DFT results

Crystal  Symmetry  Case  experiment  Functional  Result
orthorhombic Y2Zn5In  Cmcm  -  -  DFT (r2SCAN)  plasma frequency 3.22 eV; rms Fermi velocity 3.98 ×10⁵ m/s; resistivity times mean free path 20.8 ×10⁻¹⁶ Ω m²; lowest plasma frequency 2.41 eV; highest plasma frequency 3.99 eV; resistivity times mean free path along best axis 14.0 ×10⁻¹⁶ Ω m²
cubic AgRu7  Fm-3m  in the AgAl7 lattice  -  DFT (LDA)  density of states within about 0.2 eV of the Fermi level 1.651 states/eV per atom
bixbyite indium(III) oxide  -  -  optical gap = 3.7 eV  hybrid DFT (HSE06)  computed band gap 2.63 eV
karrooite (MgTi2O5)  Cmcm  -  bulk modulus = 158 GPa (karrooite (pseudobrookite type), disordered cations, K' fixed at 4, high-pressure X-ray diffraction)  DFT (r2SCAN)  bulk modulus 178 GPa
tetragonal YSc2MgN  P4/mmm  -  -  DFT (r2SCAN)  site moments (Sc) 0.05 μB; site moments (Mg) 0.04 μB
orthorhombic Cu3Al  Pnma  -  -  DFT (r2SCAN)  wavelength (dip in reflectance) 460 nm; reflectance (dip in reflectance) 40 %
rhombohedral In7Te10  R32  -  volume = 35.52 Å³/atom (diffraction)  r2SCAN+rVV10  volume 36.3 Å³/atom
NbMo3Ga2C2  P3m1  -  -  DFT (r2SCAN)  shear modulus 101 GPa; Young's modulus 259 GPa; Poisson ratio 0.28; density 8.34 g/cm³; hydrostatic bulk modulus 196 GPa; universal anisotropy index 0.85
monoclinic Ba5Cu  Cm  -  -  DFT (r2SCAN)  net moment 0.14 μB/atom
monoclinic MnSn(PO4)2  C2/m  -  -  r2SCAN+U  computed band gap 2.84 eV
monoclinic AgPd2Te6  C2/m  -  -  r2SCAN+rVV10  nearest neighbours (Pd–Te) 2.66 Å; nearest neighbours (Ag–Te) 2.84 Å
orthorhombic ScPd5Pt6  Immm  -  -  DFT (r2SCAN)  field gradient Vzz (Sc) -0.84 ×10²¹ V/m²; field gradient's asymmetry (Sc) 0.72; quadrupole coupling size (Sc) 4.45 MHz; highest NQR line (Sc) 0.901 MHz